- Co$_{8}$TiSc$_{3}$ (R3m, No. 160): r2SCAN spontaneous magnetization 0.58 T, spin polarization at E$_{F}$ -45 %
- C$_{5}$H$_{10}$Cl$_{2}$CuN$_{4}$ (P$\bar{1}$, No. 2): r²SCAN+rVV10 spontaneous magnetization 0.050 T
- Fe$_{3}$VP$_{6}$O$_{24}$ (R3, No. 146): r²SCAN+U spontaneous magnetization 0.24 T, spin polarization at E$_{F}$ -95 %
- Tl3Co2Br8 (P-1): r²SCAN+U+rVV10 spontaneous magnetization 0.14 T, spin polarization at E$_{F}$ 51 %
- YHf2Fe9 (R-3m): r2SCAN spontaneous magnetization 1.23 T, spin polarization at E$_{F}$ -30 %
- Cu$_{2}$MnSrBaAs$_{2}$O$_{2}$ (I4mm, No. 107): r2SCAN spontaneous magnetization 0.29 T, spin polarization at E$_{F}$ 29 %
- MnCoLa$_{2}$O$_{6}$ (R$\bar{3}$, No. 148): r²SCAN+U spontaneous magnetization 0.59 T; vs experimental value: MnCoLa2O6 (P21/c): saturation moment per atom 0.568 μB (powder, 5 K, vibrating-sample magnetometry at 5 T)
- NpCrOSe$_{2}$ (C2/m, No. 12): r2SCAN spontaneous magnetization 0.89 T, spin polarization at E$_{F}$ 100 %
- Al$_{4}$Zn$_{2}$Ba$_{3}$ (P$\bar{6}$m2, No. 187): r2SCAN spontaneous magnetization 0.008 T, spin polarization at E$_{F}$ -15 %
- NiCoFeTi (Pmmm, No. 47): r2SCAN spontaneous magnetization 0.69 T, spin polarization at E$_{F}$ -88 %
- NbTe$_{2}$ (P6$_{3}$/mmc, No. 194): r²SCAN+rVV10 spontaneous magnetization 0.12 T, spin polarization at E$_{F}$ -30 %
- Sc4Co2CuZn (R-3m): r2SCAN spontaneous magnetization 0.075 T, spin polarization at E$_{F}$ 11 %
- Co2Ni4Rh3 (P-1): r2SCAN spontaneous magnetization 1.10 T, spin polarization at E$_{F}$ -66 %
- Np$_{3}$CrK$_{4}$S$_{8}$ (R$\bar{3}$m, No. 166): r²SCAN+rVV10 spontaneous magnetization 0.43 T
- CeLaCs$_{2}$S$_{4}$ (P2/m, No. 10): r²SCAN+rVV10 spontaneous magnetization 0.046 T
- NaNpSe2 (R-3m): r²SCAN+rVV10 spontaneous magnetization 0.44 T
- GdTl$_{2}$LiCl$_{6}$ (P$\bar{1}$, No. 2): r²SCAN+rVV10 spontaneous magnetization 0.31 T
- Zn$_{2}$Zr$_{4}$C (Fd$\bar{3}$m, No. 227): r2SCAN spontaneous magnetization 0.067 T, spin polarization at E$_{F}$ -5 %
- C$_{22}$H$_{40}$N$_{6}$NiO$_{2}$ (P$\bar{1}$, No. 2): r²SCAN+rVV10 spontaneous magnetization 0.042 T
- GaPtNi$_{4}$ (Imma, No. 74): r2SCAN spontaneous magnetization 0.38 T, spin polarization at E$_{F}$ -62 %
- OsIn$_{3}$Na$_{3}$O$_{8}$ (R$\bar{3}$m, No. 166): r2SCAN spontaneous magnetization 0.12 T
- Ga$_{3}$Mn$_{2}$Ti$_{4}$C$_{3}$ (C2/c, No. 15): r2SCAN spontaneous magnetization 0.39 T, spin polarization at E$_{F}$ 17 %
- Mn$_{3}$Ag$_{5}$Cl$_{16}$ (Cm, No. 8): r²SCAN+U+rVV10 spontaneous magnetization 0.21 T, spin polarization at E$_{F}$ 62 %
- Co$_{5}$Ti$_{2}$SiB$_{2}$ (P4/mbm, No. 127): r2SCAN spontaneous magnetization 0.34 T, spin polarization at E$_{F}$ 99 %